DFT results

silver gold gallium telluride (AgAuGa2Te4) (#82) | HSE06 with spin–orbit coupling | intrinsic σ/τ at room temperature 8.4e-06 ×10¹⁸ per Ω m s | intrinsic σ/τ at 600 K 0.0074 ×10¹⁸ per Ω m s | intrinsic σ/τ at 900 K 0.091 ×10¹⁸ per Ω m s
AsPRh (#4) | r²SCAN shifted to the HSE06 gap | refractive index for 589 nm light polarised parallel to the b-axis 4.51 | index of refraction at 589 nm along a principal axis tilted 12° from a 4.74 | principal refractive index at 589 nm (axis inclined 36° to c) 5.25
Ba-Au compound BaAu2 (#191), constrained to the BaGe2 lattice | r²SCAN+SOC (remark: doubtful) | mean Fermi velocity ⟨v_F⟩ 5.118 10⁵ m/s
cobalt aluminum fluoride (CoAl2F9) (#12) | r²SCAN+U shifted to the HSE06 gap | photon energy hν at the 1 per micron onset of direct absorption 4.17 eV | calculated energy difference ΔE (absorption onset minus band gap) 0.21 eV | photon energy hν at the 10 per micron onset of direct absorption 4.69 eV | linear absorption coefficient (direct transitions, 589 nm) 0.00 per μm | photovoltaic efficiency limit of a 0.5 μm film from direct optical transitions 0.0 %
sodium actinium manganese oxide (NaAc2MnO6) (#14) | r²SCAN+U | saturation magnetisation μ_0M_s 0.18 T | Fermi-level spin polarization 100 %
Cu2In2SeS3 (C2), holes | r²SCAN with spin–orbit coupling (remark: The undoped crystal's own electrons and holes change the coefficient by 10 μV/K or more up to 10¹⁹ per cm³ at 600 K and up to 10²⁰ at 900 K, and the second set's often at heavier doping and lower temperature too. Those values, of which some even have their sign reversed, hang on the gap, and on giving electrons and holes the same relaxation time. r2SCAN usually makes a gap too narrow. HSE06 gives these bands a gap of 1.09 eV) | 300 K Seebeck coefficient when doped to 1e+18 carriers per cubic centimeter 562 uV/K | 300 K Seebeck coefficient when doped to 1e+19 carriers per cubic centimeter 374 uV/K | 300 K Seebeck coefficient when doped to 1e+20 carriers per cubic centimeter 206 uV/K | 300 K Seebeck coefficient when doped to 1e+21 carriers per cubic centimeter 78 uV/K
Ir6Sn5B2 (P-62m) | DFT-r2SCAN | real permittivity ε′ at 633 nm 4.8 | imaginary permittivity ε″ at 633 nm 18
Ca3Sc2ZrAs6 (C2/m) | DFT-r2SCAN | C_abs/V of a small sphere in water (400–700 nm) 20 μm²/μm³ | C_abs/V of a small sphere in water (700–1350 nm) 9.2 μm²/μm³
3C-carborundum (#216), Co-for-C substitution (Co_C) | DFT-HSE06 (remark: further charges may be stable) | full width at half maximum of the emission band at room temperature for electron capture at charge +2 0.42 eV
Ba6P3O (Cmc21) | r²SCAN+rVV10 | average phonon wavenumber 125 1/cm | equivalent Debye temperature for the first phonon frequency moment 240 K | largest phonon band gap 30 1/cm | zero-point energy correction 23.2 meV/atom | specific heat c_v at 298 K 0.257 J/g·K
barium silver telluride (BaAg2Te2) (#164) | r²SCAN+rVV10 | electron effective mass m* 0.16 m_0
cadmium bismuth antimonide (CdBiSb) (#156), (11-20)-oriented surface, d_slab = 8.5 Å | DFT-r2SCAN (remark: doubtful: it includes the strain energy of another functional's geometry) | surface energy σ 0.29 J m-2
thortveitite-type Sc2Ge2O7 (C2/m) | r²SCAN+rVV10 | bulk modulus B 156 GPa
tetragonal TaO2(110) on top of cubic Ge(100) | r²SCAN+rVV10 | d_min (film–substrate) 1.94 angstrom | interface dipole -0.92 eV
Ba4SSeTe2 (#10), electrons | HSE06 with spin–orbit coupling | 300 K Seebeck coefficient when doped to 1e+18 carriers per cubic centimeter -493 uV/K | 300 K Seebeck coefficient when doped to 1e+19 carriers per cubic centimeter -297 uV/K | 300 K Seebeck coefficient when doped to 1e+20 carriers per cubic centimeter -122 uV/K | 300 K Seebeck coefficient when doped to 1e+21 carriers per cubic centimeter -31 uV/K
gallium aluminum antimonide (GaAl4Sb5) (#44), Sb interstitial (Sb_i) | r²SCAN+rVV10 with HSE06 band edges | number of singly occupied orbitals in the +1 charge state 0.00 | number of singly occupied orbitals in the 0 charge state 1 | number of singly occupied orbitals in the -1 charge state 0.00
scandium iron carbide (ScFeC2) (#129) | DFT-r2SCAN | average Bader charge of Sc 1.74 e | average Bader charge of Fe 0.47 e | average Bader charge of C -1.11 e
Ta3GeC2 (P63/mmc), (20-23) surface | DFT-r2SCAN | surface energy σ 1.96 J m-2
Mn5Si3-type Si3Zr5 (#193), T = 300 K | DFT-r2SCAN (remark: metallic, and in good metals electrons carry most of the heat; the lattice part leaves out scattering by electrons, so may be too high) | κ_e (Wiedemann–Franz, 300 K) 19 W/m·K | κ_ph 14 W/m·K | isotopically pure lattice thermal conductivity 15 W/m·K | lattice thermal conductivity at a grain size of 100 nm 6.6 W/m·K | thermal diffusivity α (lattice only) 7.0 mm²/s | ρc_v 1.95 MJ/(m³ K) | heat-capacity-weighted mean anharmonic linewidth relative to frequency (%) 0.76 [experiment: thermal conductivity = 12.142 W/(m K) (293 K)]
indium chromium nickel selenide (InCr4NiSe8) (#216), neutral In interstitial (In_i), 28 atoms/cell | DFT-r2SCAN (remark: doubtful) | density of states within about 0.4 eV of the Fermi energy 0.247 states/eV per atom | electron spin polarization in an energy window around E_F 71.55 % | total spin magnetic moment of the cell 24.92 μB | highest spin moment of any atom 3.337 μB
cubic MgS(100) with an orthorhombic Sr3P4(110) overlayer | r²SCAN+rVV10 with HSE06 band edges | VBO (Sr3P4 − MgS) 1.91 eV | CBO (Sr3P4 − MgS) -0.43 eV
monoclinic zirconium(IV) oxide, interstitial Fe (Fe_i) diffusion, charge state 0, unpaired electrons: 2 | RPA+ on r²SCAN's orbitals (remark: this method missed its lab check) | migration energy barrier E_m within the (1 0 0) plane 2.34 eV
yttrium zirconium nitride (Y2Zr2N3) (#12), (31-1)-oriented surface | DFT-r2SCAN | molecular H2O adsorption energy (DFT, r2SCAN) -0.73 eV
barium tantalum niobium oxide (BaTaNbO6) (#8) | MACE-MPA-0 (machine-learned potential) | isotropic shear modulus μ (Hill approximation) 39.38 GPa | Hill Young's modulus E_H 101.7 GPa | highest zone-center phonon frequency of the computed cell 793.6 1/cm | energy relative to the composition-weighted average of BaTa2O6 and BaNb2O6 in their C2/m forms 1.839 meV/atom | Poisson's ratio (Hill) 0.291 | v_L (polycrystal) 4.820 km/s
Th-Rh compound Th7Rh3 (#186) | DFT-r2SCAN | C_abs/V of a small sphere in water (400–700 nm) 15 μm²/μm³ | C_abs/V of a small sphere in water (700–1350 nm) 2.8 μm²/μm³
rubidium potassium thallium chloride (RbKTlCl3) (#11) | r²SCAN+rVV10 | m*_DOS (electrons) 5.1 m_0 | effective density of states in the conduction band at room temperature 2.9e+20 cm⁻³ | splitting between the lowest and second-lowest conduction bands 0.00 eV | effective hole mass 3.4 m_0 | m*_DOS,h 5.0 m_0 | VB effective density of states at room temperature 2.8e+20 cm⁻³
Cd4HgSe2Te3 (R3m), at 2 GPa | DFT-PBEsol | calculated E_g 0.00 eV
cesium yttrium cadmium bromide (CsYCdBr6) (#149) | r²SCAN+rVV10 | 11 component of the elastic stiffness tensor in Voigt notation 27.2 GPa | 12 component of the elastic stiffness tensor in Voigt notation 14.3 GPa | 13 component of the elastic stiffness tensor in Voigt notation 12.0 GPa | 33 component of the elastic stiffness tensor in Voigt notation 12.3 GPa | 44 component of the elastic stiffness tensor in Voigt notation 6.4 GPa | 15 component of the elastic stiffness tensor in Voigt notation -3.7 GPa
BaMg10Zn2 (Fmmm) | DFT-r2SCAN | plasma frequency ω_p 4.10 eV | rms electron group velocity at E_F 6.21 ×10⁵ m/s | ρ·λ 20.1 ×10⁻¹⁶ Ω m² | minimum plasma frequency 3.39 eV | ħω_p (max) 4.99 eV | ρλ along the most favorable axis 15.0 ×10⁻¹⁶ Ω m²
Ni-Cu compound Ni5Cu7 (#65) | DFT-r2SCAN | average Bader charge of Ni -0.03 e | average Bader charge of Cu 0.02 e
scandium zinc germanide (Sc2Zn3Ge) (#25) | DFT-r2SCAN | germanium 4p occupation number per atom 3.6 | mean energy of the filled germanium 4p states measured from the Fermi level -3.35 eV
monoclinic nickel tungsten oxide, Pd-for-Ni substitution (Pd_Ni), Pd doping level: 25% | DFT-PBEsol (remark: not the ground state; doubtful) | calculated maximum gap around the Fermi energy 0.271 eV [experiment: NiWO4 (P2/c): optical gap = 3.0 eV (from a Tauc plot that assumes an indirect gap, at room temperature, by optical absorption, on a platelet of compacted powder)]